First-principles data

Within PBEsol0, SrFe2O6 (No. 162) (remark: not the ground state) is found to have a calculated band gap of 3.06 eV.
CaMg2Au2 (No. 139) was studied in PBEsol+U+SOC, where its calculated band gap equals 0.00 eV.
Within hybrid DFT (HSE06), Ra2NiF6 (No. 139) is found to have a calculated band gap of 6.12 eV.
Within DFT (r2SCAN), UIrGe (No. 62) is found to have a calculated band gap of 0.00 eV. Measurements on it find a band gap of 0 eV (a metal, no gap).
WOCl2 (No. 12) was studied in HSE06+D3, where its calculated band gap equals 0.00 eV.
Within r2SCAN+rVV10, PtNiCu3Al5 (No. 99) is found to have a calculated band gap of 0.00 eV.
Ag2GaSbTe4 (No. 42) was studied in hybrid DFT (HSE06), where its calculated band gap equals 0.14 eV.
SrScCuTe3 (Cmcm) was studied in hybrid DFT (HSE06), where its calculated band gap equals 0.99 eV.